Computed values

## RuTa2 (space group I4/mmm, No. 139)
DFT (r2SCAN) results
formation energy: -0.34 eV per atom

## NiPd5 (space group C2/m, No. 12)
MACE-MPA-0 (machine-learned potential) results
formation energy: 0.03 eV per atom

## Nb2TaTe6 (space group C2/m, No. 12)
r2SCAN+rVV10 results
formation energy: -0.50 eV per atom

## Sn3Cd4SeTe6 (space group C2/m)
DFT (r2SCAN) results
formation energy: -0.37 eV per atom

## AlCu6Ge (space group Pmm2, No. 25)
DFT (r2SCAN) results
formation energy: -0.09 eV per atom

## CoPdTi2 (space group Pm, No. 6)
RPA@r2SCAN results
remark: doubtful: it includes the strain energy of another functional's geometry
formation energy: -0.36 eV per atom

## Ta3Nb2CN4 (space group P3m1)
rVV10 results
formation energy: -0.98 eV per atom

## Cr2Ti3 (space group R-3m, No. 166)
hybrid DFT (HSE06) results
formation energy: 0.40 eV per atom

## MgPtNpO6 (space group P-31c)
DFT (r2SCAN) results
formation energy: -2.19 eV per atom

## O12TcTi5 (space group P-42_1m, No. 113)
DFT (r2SCAN) results
formation energy: -3.04 eV per atom

## tolbachite (CuCl2) (space group C2/m)
r2SCAN+rVV10 results
formation energy: -0.80 eV per atom
measured: formation enthalpy -220.1 kJ/mol (298 K)

## F8InNi2 (space group C2/m, No. 12)
vdW-DF-cx results
remark: not the ground state; doubtful: it includes the strain energy of another functional's geometry
formation energy: -1.93 eV per atom

## AuCuPd2 (space group P4/mmm, No. 123)
DFT (r2SCAN) results
formation energy: -0.10 eV per atom

## BRu2YZn2 (space group P4/mmm, No. 123)
DFT (r2SCAN) results
formation energy: -0.42 eV per atom

## C2Mo2Nb (space group R-3m, No. 166)
DFT (r2SCAN) results
formation energy: -0.32 eV per atom

## Co10MoTi (space group R-3, No. 148)
DFT-PBEsol results
formation energy: -0.04 eV per atom

## AgCl8PbSr2 (space group P-1, No. 2)
r2SCAN+rVV10 results
formation energy: -1.92 eV per atom

## AlCoNiSi2 (space group P2/m, No. 10), 1 + 1 superlattice
DFT-PBEsol results
formation energy: -0.58 eV per atom

## AuFe2Rh (space group I4/mmm, No. 139)
DFT-PBEsol results
formation energy: 0.06 eV per atom

## TaMoAs2 (space group Imm2)
rSCAN results
formation energy: -0.45 eV per atom

## Ni5Zn (space group Pmmn, No. 59)
DFT (r2SCAN) results
formation energy: -0.06 eV per atom

## CrO12Y6 (space group R-3, No. 148)
DFT (r2SCAN) results
formation energy: -3.37 eV per atom

## AlIn5P6 (space group P-31m)
PET-OMat-S (machine-learned potential) results
formation energy: 0.03 eV per atom

## B2S2SeTe (space group P-1, No. 2)
rVV10 results
formation energy: -0.18 eV per atom

## CrB-type HfPt
rVV10 results
formation energy: -1.08 eV per atom
measured: formation enthalpy -226 kJ/mol (experimental value quoted from Gachon et al.)

## MgSe5Zn4 (space group I-4, No. 82)
DFT (r2SCAN) results
formation energy: -0.97 eV per atom

## tetragonal Br5CsPb2
vdW-DF2 results
formation energy: -1.27 eV per atom

## Ag12Au2In5 (space group C2/m, No. 12)
hybrid DFT (HSE06) results
remark: doubtful: it includes the strain energy of another functional's geometry
formation energy: -0.02 eV per atom

## AgMgPtZn (space group F-43m, No. 216)
DFT (r2SCAN) results
formation energy: -0.47 eV per atom

## Zr9Pt11 (space group I4/m)
DFT (r2SCAN) results
formation energy: -1.10 eV per atom

## Sr4Ca2Bi5 (space group Ibam)
r2SCAN+rVV10 results
formation energy: -1.01 eV per atom

## BaO6Ru2 (space group P-31m, No. 162)
DFT-PBEsol results
formation energy: -1.52 eV per atom